DFT results

When orthorhombic Ti2RhIr5 intermetallic (Pbam, No. 55) is calculated with r2SCAN meta-GGA, the Ir–Ir nearest-neighbor distance is 2.71 Å, the shortest Ti–Ir distance is 2.71 Å and the shortest Ti–Rh distance is 2.72 Å.
We ran r2SCAN with HSE06 band edges on an O dopant on a P site in CuPt-ordered GaAs0.5P0.5 (remark: further charges may be stable) and found that its PL FWHM (300 K, hole capture, initial charge 0) is 0.37 eV.
When hexagonal BaAlBO3F2 (P6_3/m, No. 176) (at 4 GPa) is calculated with HSE06+BSE, the binding energy of the lowest zero-momentum exciton is 1.768 eV, the EX (lowest bright state) is 7.794 eV and the 589 nm refractive index with excitonic contributions included is 1.727.
When the (111) B2 AuZn surface (top layer a half-occupied layer of Zn, then Au) is calculated with r2SCAN meta-GGA, the surface energy is 1.00 J/m2.
When tetragonal NbAu intermetallic (P4/mmm, No. 123) (-1% biaxial strain in the (001) plane) is calculated with HISS (remark: doubtful), the E_strained − E_unstrained is 3.660 meV atom⁻¹.
When tetragonal ordered Hf1.5Zr0.5Cu (P4mm, No. 99) is calculated with r2SCAN meta-GGA, the D(EF) is 0.47 per eV per atom.
When tetragonal iron silicide (Fe4Si) (I4/m, No. 87) is calculated with r2SCAN meta-GGA, the theoretical electronic band gap is 0.00 eV.
We ran r2SCAN meta-GGA on orthorhombic Sc2PdZn5 intermetallic (Cmcm, No. 63) and found that its D(EF) is 0.42 per eV per atom.
When cubic Ca12Bi4N3Se (Im-3m, No. 229) is calculated with r2SCAN+rVV10, the incompressibility is 52 GPa.
When a C dopant on an O site in sanmartinite (zinc tungsten oxide) (site 4g at 0.28 0.39 0.06, in the growth that favours it most) is calculated with r2SCAN with HSE06 band edges (remark: further charges may be stable), the formation energy in the -2 charge state with the Fermi level at the valence band maximum is 10.49 eV.
When tetragonal Ca2NiAsN (P4/mmm, No. 123) is calculated with r2SCAN meta-GGA, the perceptual lightness L* is 75, the a* is -2, the CIELAB b* is -1 and the CIELAB chroma C* is 2.
We ran r2SCAN+rVV10 on triclinic C11H14ClNO3S (P-1, No. 2) and found that its number of 2p electrons per nitrogen atom in filled states is 4.1, its nitrogen 2p band centre (filled states only, valence band top at zero) is -5.37 eV, its number of 3p electrons per sulfur atom in filled states is 1.6, its sulfur 3p band centre (filled states only, valence band top at zero) is -7.25 eV, its number of 3p electrons per chlorine atom in filled states is 5.1 and its chlorine 3p band centre (filled states only, valence band top at zero) is -2.70 eV.
When a Sb dopant on a Sn site in C15b MgCu4Sn (1 in 4) is calculated with DFT-LDA (remark: doubtful: it includes the strain energy of another functional's geometry), the energy of substitution is 0.25 eV.
When tetragonal ZrH2(101)/tetragonal CuGaSe2(101) is calculated with r2SCAN+rVV10 with HSE06 band edges (remark: this method failed a lab check: a barrier's change between two metals on one substrate), the electron injection barrier is 0.42 eV and the hole injection barrier is 0.95 eV.
When hexagonal LaAu2Zn3 intermetallic (P6/mmm, No. 191) is calculated with SevenNet-l3i5 (machine-learned potential), the single-crystal elastic constant C44 is 21.78 GPa, the Poisson's ratio νH in the Hill approximation is 0.385, the isotropic aggregate VP is 3.441 km s⁻¹, the polycrystalline transverse sound velocity is 1.487 km s⁻¹ and the Debye temperature ΘD from the average sound velocity is 184.4 K.
We ran r2SCAN meta-GGA on hexagonal manganese palladium germanide (MnPdGe) (P-62m, No. 189) and found that its largest site-resolved magnetic moment is 3.90 μ_B, its spontaneous magnetization is 0.92 T, its absolute spin polarisation at the Fermi level is 1 % and its E(lowest non-FM order) − E(FM) is 9 meV per magnetic atom. In experiments on MnPdGe (P-62m), the net moment is 1.17 μB/atom (at 6 K).
When monoclinic manganese tin oxide (Mn3SnO6) (Pc, No. 7) is calculated with r2SCAN+U shifted to the HSE06 gap, the theoretical E_onset − Eg is 0.02 eV, the direct absorption onset at α = 10 μm⁻¹ is 2.38 eV and the η_max of an ideal 0.5 μm thick solar cell (direct transitions only) is 21.5 %.
When tetragonal potassium cobalt selenide (KCo2Se2) (I4/mmm, No. 139) is calculated with r2SCAN meta-GGA, the average on-site IFC (K) is 27 N/m, the average on-site IFC (Co) is 103 N/m and the average on-site IFC (Se) is 119 N/m.
When orthorhombic cobalt(II) niobate (Pbcn, No. 60) is calculated with r2SCAN+U, the average on-site IFC (Co) is 154 N/m, the average on-site IFC (Nb) is 505 N/m and the average on-site IFC (O) is 222 N/m.
When K2AgCdBr5 (Cmc21) is calculated with r2SCAN+rVV10, the cell volume per atom is 29.5 Å³/atom.
We ran r2SCAN+rVV10 on a random alloy of Mo0.85Zr0.15S2 (R3m) and found that its mixing energy is 47.2 meV atom⁻¹, its interaction parameter Ω is 1.111 eV per shared site, its spin magnetisation per atom is 0.02 Bohr magnetons per atom, its density ρ is 4.78 g/cm3 and its volume expansion relative to Vegard's rule is -1.2 %.
When BeCd3S4 (I-42m) (+1% uniaxial strain along [110]) is calculated with HSE06 hybrid DFT, the electron effective mass m* is 0.21 m₀.
When Ge_i diffusion in wurtzite gallium mononitride (charge state +4) is calculated with RPA+ on HSE06's orbitals (remark: In r2SCAN a form with the displaced host atom further from the guest, or the host further rearranged, lies up to 0.5 eV below the lowest compact form; this method missed its lab check), the E_mig (within the (0 0 1) plane) is 1.92 eV.
When a defect pair of a N dopant on an O site and a N dopant on an O site in monoclinic indium gallium zinc oxide (P2/m, No. 10) (an ordered alloy) is calculated with HSE06 hybrid DFT (remark: shallow levels aren't counted), the minimum stable charge is -2 e.
We ran r2SCAN meta-GGA on infinite-layer YNiO2 (P4/mmm) (remark: doubtful) and found that its cell volume per atom is 11.5 Å³/atom.
When monoclinic barium promethium silver sulfide (Ba2PmAg5S6) (C2/m, No. 12) is calculated with r2SCAN meta-GGA, the ΔHf is -1.24 eV/atom.
When a Ru dopant on a Fe site (next to 6 Fe, 2 Ni and 4 Pt) in tetragonal Fe3Pt2Ni3 intermetallic (P4mm, No. 99) (1 in 12) is calculated with MACE-MPA-0 (machine-learned potential), the energy of substitution is 0.57 eV.
When electrons in HfTi3O8 (P-1) is calculated with r2SCAN + SOC (remark: The electrons are so heavy that they may hop rather than move in bands, which the calculation assumes), the thermoelectric power at 600 K and a carrier density of 1e+18 cm⁻³ is -831 μV K⁻¹, the thermoelectric power at 600 K and a carrier density of 1e+19 cm⁻³ is -633 μV K⁻¹, the thermoelectric power at 600 K and a carrier density of 1e+20 cm⁻³ is -434 μV K⁻¹ and the thermoelectric power at 600 K and a carrier density of 1e+21 cm⁻³ is -237 μV K⁻¹.
We ran PBEsol on HSE06 bands + SOC on holes in CuAu-ordered GaAlAs2 (P-4m2) and found that its highest phonon energy ħω_max is 48 meV.
We ran N12 on the (100) surface of CsCaMnCl6 (C2) (13.8 Å film) and found that its magnetic moment per atom is 0.44 Bohr magnetons per atom.
We ran r2SCAN meta-GGA on orthorhombic Ag3Cd4 intermetallic (Immm, No. 71) and found that its cell volume per atom is 19.0 Å³/atom.
We ran r2SCAN+rVV10 on orthorhombic cesium potassium gallium bromide (CsK2GaBr4) (Cmcm, No. 63) and found that its a-axis hole effective mass is 0.94 m₀.